Values from experiment

According to lab measurements, CuSnF6 (R-3, hexagonal axes, 24 atoms per cell, diffraction) has a volume of the unit cell of 315 Å³.

In the laboratory, YbNi5 (P6/mmm, Z = 1, diffraction) shows a volume of the unit cell of 80 Å³.

According to lab measurements, IrF6 (Pnma, Z = 4, diffraction) has a volume of the unit cell of 398 Å³.

In the laboratory, Zn4B6SeO12 (I-43m, Z = 2, 300 K, diffraction) shows a volume of the unit cell of 454 Å³.

According to lab measurements, Co2MnGa (Fm-3m, Z = 4, X-ray diffraction) has a volume of the unit cell of 192 Å³.

According to lab measurements, Bi3BrO4 (Pnna, Z = 4, diffraction) has a volume of the unit cell of 616 Å³.

According to lab measurements, LiFeP (P4/nmm, Z = 2, powder X-ray diffraction) has a volume of the unit cell of 82 Å³.

According to lab measurements, C2SeS2N2 (Pnma, 28 atoms per cell, diffraction) has a volume of the unit cell of 571 Å³.

In the laboratory, DyGePt (Pnma, Z = 4, diffraction) shows a volume of the unit cell of 230 Å³.

In the laboratory, Eu3TaAs3O (Pnma, 32 atoms per cell, diffraction) shows a volume of the unit cell of 860 Å³.

In the laboratory, KDyH2C2SO9 (P21/c, Z = 4, 273 K, diffraction) shows a volume of the unit cell of 785 Å³.

According to lab measurements, LiAg (Pm-3m, Z = 1, X-ray diffraction) has a volume of the unit cell of 32 Å³.

According to lab measurements, H4C3S2N (P21/c, Z = 4, 293 K, diffraction) has a volume of the unit cell of 485 Å³.

In the laboratory, NaNbO3 (R3c, hexagonal axes, Z = 6, 12 K, neutron powder diffraction) shows a volume of the unit cell of 356 Å³.

In the laboratory, MnO (rock salt, Fm-3m, 8 atoms per cell, 299 K, X-ray diffraction) shows a volume of the unit cell of 88 Å³.

According to lab measurements, CaZn (Cmcm, 8 atoms per cell, quoted from ICSD entry 58944) has a volume of the unit cell of 217 Å³.

According to lab measurements, BaPdF4 (KBrF4 type, I4/mcm, 24 atoms per cell) has a volume of the unit cell of 411 Å³.

In the laboratory, Te2Pt (P-3m1, Z = 1, diffraction) shows a volume of the unit cell of 73 Å³.

In the laboratory, USnPt (MgAgAs type, F-43m, 12 atoms per cell, X-ray diffraction) shows a volume of the unit cell of 290 Å³.

In the laboratory, Ti (β (bcc), Im-3m, 2 atoms per cell) shows a volume of the unit cell of 37 Å³.

In the laboratory, Tl3PbCl5 (P41, 36 atoms per cell, diffraction) shows a volume of the unit cell of 1060 Å³.

According to lab measurements, LiV2P3O12 (P21/c, 72 atoms per cell, diffraction) has a volume of the unit cell of 824 Å³.

According to lab measurements, Ga2Au (Fm-3m, 12 atoms per cell, diffraction) has a volume of the unit cell of 223 Å³.

According to lab measurements, H9C6IBrNO (P21/c, 76 atoms per cell, 200 K, diffraction) has a volume of the unit cell of 943 Å³.